Computed values

DFT-PBEsol predicts that CsCl-type MnZn (lattice fixed to that of MnAl) has a computed electronic band gap of 0.0 eV.
hybrid DFT (HSE06) predicts that Y2SnI2 (#166) has a computed electronic band gap of 0.3 eV.
DFT (LDA) gives InGa4As3Sb2 (#160) a computed electronic band gap of 0.0 eV.
GW (G₀W₀@r2SCAN) predicts that BaSrTa2O7 (#71) has a computed electronic band gap of 4.2 eV.
hybrid DFT (HSE06) predicts that Hf3Ti4GeO16 (P2/c) has a computed electronic band gap of 4.7 eV.
DFT (r2SCAN) gives Ti5Ir6Zn (#71) a computed electronic band gap of 0.0 eV.
hybrid DFT (HSE06) gives CdZnTeSe (#9) a computed electronic band gap of 1.8 eV.
hybrid DFT (HSE06) gives Ba2GeSe4 (P21/m) a computed electronic band gap of 2.4 eV.
DFT-PBEsol predicts that TaCu2 (#227) (ε_biax = +1.6% in the (110) plane) has a computed electronic band gap of 0.0 eV.
DFT (r2SCAN) gives LaScP (#139) a computed electronic band gap of 0.0 eV.
hybrid DFT (HSE06) predicts that TbCrB4 (Pbam) (remark: 4f levels left out) has a computed electronic band gap of 0.0 eV.
r2SCAN0 predicts that PtSi29N40 (#1) has a computed electronic band gap of 2.8 eV.
hybrid DFT (HSE06) predicts that Sr5O(PO4)3 (#176) has a computed electronic band gap of 3.3 eV.
DFT-PBEsol gives Sr4AgAu3P2Sb2 (Imm2) a computed electronic band gap of 0.0 eV.
hybrid DFT (HSE06) gives a (101)-oriented surface of BaCaAsF (#129) (8.4 Å slab) (remark: doubtful: the cells may differ in a second way, such as a distortion that only some of them made, so their differences needn't come from the stated change) a computed electronic band gap of 2.0 eV.
r2SCAN+rVV10 predicts that C36H28Fe3N10S2 (P-1) has a computed electronic band gap of 1.6 eV.
r2SCANh predicts that Mg2HgZnSe4 (#160) has a computed electronic band gap of 1.6 eV.
In the lab, BaZrS3 (orthorhombic perovskite, Pnma) shows a band gap of 1.96 eV (single crystal, 80 K, photoluminescence). hybrid DFT (HSE06) gives BaZrS3 (barium zirconium sulfide) (#194) a computed electronic band gap of 0.6 eV.
hybrid DFT (HSE06) gives LaAu2ZnAl (#119) a computed electronic band gap of 0.0 eV.
rMS-RPBEl predicts that TiRh2Zn (#225) has a computed electronic band gap of 0.0 eV.
hybrid DFT (HSE06) predicts that InGa2N3 (#119) (+3% strain along the [001] axis, no transverse cell relaxation) has a computed electronic band gap of 1.6 eV.
hybrid DFT (HSE06) predicts that CdGaPS (R3m) has a computed electronic band gap of 2.1 eV.
hybrid DFT (HSE06) gives Ba2ZrTaS6 (P21/c) a computed electronic band gap of 0.0 eV.
r2SCANh gives CdHgS2 (P3m1) (2 + 2 superlattice) a computed electronic band gap of 1.1 eV.
DFT (r2SCAN) gives Ta2Ni3Si (R-3m) a computed electronic band gap of 0.0 eV.
hybrid DFT (HSE06) gives FeIrGa (#189) a computed electronic band gap of 0.0 eV.
HISS predicts that Ti2N (dititanium nitride) (#58) (lattice fixed to that of Zr2N) has a computed electronic band gap of 0.0 eV.
sX-LDA predicts that MgTi2C (P63/mmc) has a computed electronic band gap of 0.0 eV.
MVS gives TaW3Cu2 (#65) (uniaxial strain ε = -1.5% along [010]) a computed electronic band gap of 0.0 eV.
DD-RSH-CAM gives Mg5SSe4 (#71) a computed electronic band gap of 3.1 eV.
hybrid DFT (HSE06) gives HgPbSe2 (#115) a computed electronic band gap of 0.8 eV.
DFT-PBEsol gives Cs4Ca2Cl4IBr3 (#38) a computed electronic band gap of 4.4 eV.